Simulation summary

With PBEsol, we obtain for B11 AuTi a resistivity times mean free path, ρλ (in the basal plane) of 11.18 10⁻¹⁶ Ω m² and a resistivity times mean free path, ρλ (along c) of 25.97 10⁻¹⁶ Ω m².
Calculations on CrB-type ZrSi with r²SCAN yield an energy of formation of -0.98 eV per atom. In the lab, ZrSi (phase not stated) shows a formation enthalpy of -154.9 kJ/mol.
Calculations on Cs2BiInCl6 (Fm-3m) with HSE06 yield a computed least direct gap of 1.60 eV.
With r2SCAN+U, we obtain for TiCuTlF7 (No. 4) an energy of formation of -2.77 eV per atom.
Calculations on Nb2MnBa3O9 (No. 164) with r2SCAN+U yield a density of 6.27 g/cm³. Experimentally, it has a density of 6.337 g/cm³ (perovskite, theoretical density from lattice constants).
With LDA, we obtain for AlScN2 (No. 123) (uniaxial strain ε = -1% along [110]) a mean electron mass of 0.19 electron masses.
With r²SCAN, we obtain for CuPS3 (P42/mnm) an energy of formation of -0.31 eV per atom.
With r²SCAN, we obtain for γ-TeO2 a volume of 15.9 Å³ per atom. Experiment gives it a volume of 15.23 Å³/atom (diffraction).
With r²SCAN, we obtain for MoK3F6 (No. 225) a density of 2.98 g/cm³ and a cohesive energy of 4.21 eV/atom. Measurements on it find a density of 3.23 g/cm³ ((NH4)3FeF6 type).
Calculations on Hg2Cs (No. 74) with phonons alone in r2SCAN, at 300 K yield a mean free path of electrons at 300 K in r2SCAN of 4.2 nm.
With r2SCAN+rVV10, we obtain for CaYTe2 (P4/mmm) a volume of 30.0 Å³ per atom.
Calculations on TiGe2OF6 (No. 5) with rev-vdW-DF2 yield a volume of 16.0 Å³ per atom.
With r²SCAN, we obtain for Ba3Si2B6O16 (No. 2) a volume of 11.6 Å³ per atom. In the lab, it shows a volume of 11.49 Å³/atom (298 K, diffraction).
Calculations on a 2D form of W2SSe3 (No. 26) (2L) with r2SCAN+D3(BJ) yield a cleavage energy of 0.48 J/m².
Calculations on V2Ti2K3F13 (No. 139) (double counting: following, kelvin: 600) with PBEsol+DMFT at 600 K, paramagnetic yield a paramagnet's largest lasting local moment along one axis by DMFT of 3.0 μB and a largest instantaneous local moment along one axis by DMFT of 3.00 μB.
Calculations on CaKF3 (No. 221) with PBEsol yield a bulk modulus of 53 GPa.
With PBEsol, we obtain for Si: silicon with 1 B and 2 Zn added, and 1 Si removed, in charge state +1, structure 10a521 an energy from the start of -2.57 eV.
With r²SCAN, we obtain for ULa6O12 (No. 148) a net moment of 0.00 μB per atom.
With strained cells' stresses (PBEsol), we obtain for TlErTe2 (R-3m) (temperature: 600, carriers: holes, doping: 19) a longitudinal modulus, as AMSET was given it of 66 GPa.
With EAM (force field), we obtain for Al4Co (No. 87) a volume of 15.5 Å³ per atom.
Calculations on In3BP4 (No. 215) with BLYP yield a mean electron mass of 0.05 electron masses.
Calculations on Na5Pt6Ge6 (Im-3m) with a learned potential, quasi-harmonic to first order, on a structure that the potential relaxed and DFT didn't yield a mean linear thermal expansion at 300 K by a learned potential of 16.2 10⁻⁶/K, a mean linear thermal expansion from 300 to 1000 K by a learned potential of 16.7 10⁻⁶/K, a mean Grüneisen parameter at 300 K by a learned potential of 1.49, a thermal pressure coefficient at 300 K by a learned potential of 3.19 MPa/K, a thermal expansion along a at 300 K by a learned potential of 16.2 10⁻⁶/K and a thermal expansion along b at 300 K by a learned potential of 16.2 10⁻⁶/K.
With LDA, we obtain for a 2D form of PtSnS4 (No. 12) (3L) a cleavage energy of 0.30 J/m².
Calculations on Mn15LiO32 (No. 69) with r2SCAN+U yield a density of 5.00 g/cm³, an energy above competing phases of 74 meV/atom and a states at Fermi level of 0.22 per eV per atom.